| crystal | space group | system | functional | result | expt. |
|---|---|---|---|---|---|
| rocksalt BeO | - | - | DFT-r2SCAN | mean atomic volume 5.9 Å³ per atom | BeO (P63mc): volume 6.90 Å³/atom (diffraction) |
| CsAsF₆ | R-3, No. 148 | - | DD-r²SCANH with spin-orbit coupling | calculated energy band gap 12.35 eV | - |
| ZnLiP | F-43m, No. 216 | - | r²SCAN+rVV10 | mean atomic volume 15.3 Å³ per atom | volume 16.08 Å³/atom (diffraction) |
| NiCaH₃ | Pm-3m, No. 221 | element: Ni | r²SCAN, harmonic | lowest zone-center optical phonon frequency from r2SCAN (imaginary modes shown as negative) 197 cm^-1; maximum Γ-point phonon frequency ω_max (r²SCAN, no non-analytic term correction) 1179 cm^-1; minimum r2SCAN phonon frequency at cell-doubling zone-boundary points (negative if imaginary) 136 cm^-1; frequency of the leading phonon instability in r²SCAN (negative, 0 if no mode is unstable) 0 cm^-1; maximum phonon energy ħω_max (r²SCAN) 1271 cm^-1; ⟨ωph⟩ (r2SCAN) 649 cm^-1 | - |
| BAs | P6₃/mmc, No. 194 | 2D slab, 4L | rev-vdW-DF2 | energy of cleavage 0.33 J/m² | - |
| rosiaite (PbSb₂O₆) | - | - | DFT-PBEsol | softest optical mode frequency at q = 0 (negative if unstable) 75.97 cm^-1; orientation-averaged phonon thermal conductivity at 300 K 5.449 W/m·K; 300 K lattice thermal conductivity (LTC) transverse to the c axis 6.885 W/m·K; c-axis lattice thermal conductivity at 300 K 2.576 W/m·K; average lattice thermal conductivity of the isotopically pure crystal at 300 K 5.473 W/m·K | - |
| VNbC | P3m1, No. 156 | - | SCAN | density of states within about 0.2 eV of the Fermi energy 0.413 states/eV per atom; mean carrier speed at the Fermi energy 2.619 10⁵ m/s | - |
| Y₂GaInN₄ | P-42m, No. 111 | - | PW91 | calculated energy band gap 0.46 eV | - |